Calculated properties

[r2SCAN with spin–orbit coupling] Pt₃Pd₁₃ [Amm2]: theoretical maximum energy product = 22 kJ/m³, spin magnetisation = 0.33 T
[DFT-r2SCAN] In2GaTe2Se [I4mm], (100) surface, 8.4 Å film: surface formation energy = 0.16 J m⁻²
[TM] UGe₃ [Pm3̄m]: volume = 17.6 Å³ per atom [measured: volume = 18.60 Å³/atom (diffraction)]
[AM05] NiRh₂ScB [P4/mmm] (remark: doubtful: it includes the strain energy of another functional's geometry): heat of formation = -0.71 eV atom⁻¹